{"compound": "ZnCdBe₂Se₄", "space_group": "R3m", "method": "HSE", "computed smallest direct gap [eV]": 2.480, "hole conductivity effective mass (directional harmonic mean) [m_0]": 0.477}
{"compound": "AlGaAsSb", "space_group": "R3m", "system": "+1.5% shear deformation between [11-20] and [0001]", "method": "HSE", "computed smallest direct gap [eV]": 0.474}
{"compound": "CdTe", "space_group": "Pnma", "system": "on the lattice of HgTe", "method": "B3PW91", "computed smallest direct gap [eV]": 1.985, "experiment": "unstrained CdTe (sphalerite, F-43m): band gap = 1.5 eV (at Γ)"}
{"compound": "GaAl2P3", "space_group": "P3m1", "system": "+1.6% uniaxial strain along [0001]", "method": "HSE", "computed smallest direct gap [eV]": 2.953}
{"compound": "silver molybdate (Ag₂MoO₄)", "space_group": "Fd-3m", "method": "HSE", "computed smallest direct gap [eV]": 3.650, "experiment": "optical gap = 3.38 eV (the highest of five samples, the lowest being 3.30 eV, at an unstated temperature, by diffuse reflectance, on a powder)"}
{"compound": "AlInZn₃Se₆", "space_group": "R3", "method": "DFT-LDA", "computed smallest direct gap [eV]": 1.210}
{"compound": "C13H11Br2N2Sb", "space_group": "Cm", "system": "+2% biaxial strain in the (001) plane, other dimensions held", "method": "HSE", "computed smallest direct gap [eV]": 3.003, "strain-induced change in total energy [meV per atom]": 0.329, "average in-plane stress (tensile positive) [GPa]": 0.199}
{"compound": "MgCdSSe", "space_group": "P3m1", "system": "-1% biaxial strain in the (0001) plane", "method": "GLLB-SC", "computed smallest direct gap [eV]": 2.781}
{"compound": "InAlSc₂O₆", "space_group": "P2₁/c", "method": "WC", "computed smallest direct gap [eV]": 4.254}
{"compound": "silica (SiO₂)", "space_group": "P6₃22", "system": "+1.12% shear deformation between [11-20] and [1-100]", "method": "HSE", "computed smallest direct gap [eV]": 7.338, "strain-induced change in total energy [meV per atom]": 0.337, "shear component of the stress tensor [GPa]": 0.596, "experiment": "unstrained SiO2 (P42/mnm): optical gap = 8.75 eV (single crystal, 290 K, optical absorption threshold)"}
{"compound": "CuMn2InTe4", "space_group": "I-42m", "method": "HSE", "computed smallest direct gap [eV]": 1.874, "largest atomic spin magnetic moment [μB]": 4.596}
{"compound": "Ba2Zn2PBiO", "space_group": "Cm", "method": "SCAN", "computed smallest direct gap [eV]": 0.357}
{"compound": "boron nitride (BN)", "space_group": "Fmm2", "method": "GFN1-xTB (tight binding)", "computed smallest direct gap [eV]": 3.853, "experiment": "BN (hexagonal (h-BN), P63/mmc): smallest direct gap = 6.45 eV (film, doped, 300 K, photocurrent excitation spectroscopy)"}
{"compound": "alpha-PbO2-type SnO2", "space_group": "Pbcn", "method": "TM", "computed smallest direct gap [eV]": 1.646, "experiment": "SnO2 (Pbcn): band gap = 3.74 eV (film, optical transmission)"}
{"compound": "InAl4N5", "space_group": "I-4m2", "method": "r2SCAN+D3(BJ)", "computed smallest direct gap [eV]": 2.723, "experiment": "Al0.8In0.2N (alloy, P63mc): band gap = 4.44 eV (film, in the basal plane, 300 K, spectroscopic ellipsometry)"}
{"compound": "Zn₄PbS₃Se₂", "space_group": "I-4m2", "method": "HSE", "computed smallest direct gap [eV]": 2.099}
{"compound": "PbSnTe₂", "space_group": "R-3m", "method": "HISS", "computed smallest direct gap [eV]": 0.812}
{"compound": "MgCrO4", "space_group": "Cmcm", "method": "DD-r2SCANH", "computed smallest direct gap [eV]": 4.671}
{"compound": "Hf₂BiNaO₆", "space_group": "Imm2", "system": "-2% strain applied along the [001] axis", "method": "evGW0@PBEsol", "computed smallest direct gap [eV]": 4.520}
{"compound": "SnCdK₂S₄", "space_group": "C2", "method": "HSE", "computed smallest direct gap [eV]": 3.017, "hole conductivity effective mass (directional harmonic mean) [m_0]": 1.008}
{"compound": "SnHf₂S₅Se", "space_group": "P3m1", "method": "HSE06+D3", "computed smallest direct gap [eV]": 2.229, "hole conductivity effective mass (directional harmonic mean) [m_0]": 0.321}
{"compound": "Zn₃CaSSe₃", "space_group": "P3m1", "method": "HSE", "computed smallest direct gap [eV]": 2.497}
{"compound": "Rb2PbSe2", "space_group": "Ibam", "method": "HSE12", "computed smallest direct gap [eV]": 2.266}
{"compound": "InLiCs₂Cl₆", "space_group": "P-3m1", "method": "HSE", "computed smallest direct gap [eV]": 5.080}